{"formula": "CaMgNiAl3", "sg": "Cmcm", "xc": "r²SCAN", "room-temperature resistivity [μΩ cm]": 13.6}
{"formula": "WMoSe4", "sg": "P-6m2", "xc": "PBE+D3(BJ)", "heat of formation [eV atom⁻¹]": -0.62}
{"formula": "orthorhombic CaNi5Si3", "sg": "Cmcm, no. 63", "xc": "r²SCAN", "mass per unit volume [g/cm3]": 5.67, "decomposition energy ΔE_d (compound minus competing phases) [meV atom⁻¹]": -34, "cohesive energy E_c [eV atom⁻¹]": 4.97, "electronic density of states at the Fermi level N(E_F) [per eV per atom]": 0.43}
{"formula": "tetragonal SrGa4", "sg": "I4/mmm, no. 139", "xc": "GGA-PBEsol", "D(E) averaged from about 0.2 eV below to about 0.2 eV above E_F [states/eV per atom]": 0.215}
{"formula": "zinc-blende BP", "xc": "LDA", "hole effective mass (harmonic mean over directions) [m_e]": 0.281}
{"formula": "orthorhombic CsNiO2", "sg": "Cmcm, no. 63", "xc": "r2SCAN+rVV10", "remark": "the magnetic order is undecided", "total magnetic moment per atom [μ_B/atom]": 0.00}
{"formula": "rhombohedral WMo2Te6", "sg": "R3m, no. 160", "xc": "HSE06+D3", "calculated lowest direct bandgap [eV]": 1.42, "mass per unit volume [g/cm3]": 8.98, "decomposition energy ΔE_d (compound minus competing phases) [meV atom⁻¹]": 25}
{"formula": "α-GeTe", "sg": "R3m, no. 160", "expt.": "density 6.14 g/cm³", "xc": "rev-vdW-DF2", "mass per unit volume [g/cm3]": 6.03, "decomposition energy ΔE_d (compound minus competing phases) [meV atom⁻¹]": -60}
{"formula": "rhombohedral CsBrF6", "sg": "R-3, no. 148", "expt.": "a = 7.799, c = 7.963 Å (diffraction)", "xc": "GGA-PBEsol", "cell length a [Å]": 7.928, "lattice parameter c [Å]": 7.976, "mass per unit volume [g/cm3]": 3.750, "avg. NN distance r_NN [Å]": 2.039}
{"formula": "Ca3AuN", "sg": "Pm-3m", "expt.": "volume 22.42 Å³/atom (diffraction)", "xc": "r²SCAN", "volume per atom [Å³ per atom]": 22.2}
{"formula": "Sb2SeTe2", "sg": "R3m", "case": "sheet, 1 layer", "xc": "rev-vdW-DF2", "energy of cleavage [J m-2]": 0.39}
{"formula": "tetragonal ZnV2TeO8", "sg": "P-4, no. 81", "xc": "r²SCAN", "mass per unit volume [g/cm3]": 3.48, "decomposition energy ΔE_d (compound minus competing phases) [meV atom⁻¹]": 36, "cohesive energy E_c [eV atom⁻¹]": 4.96}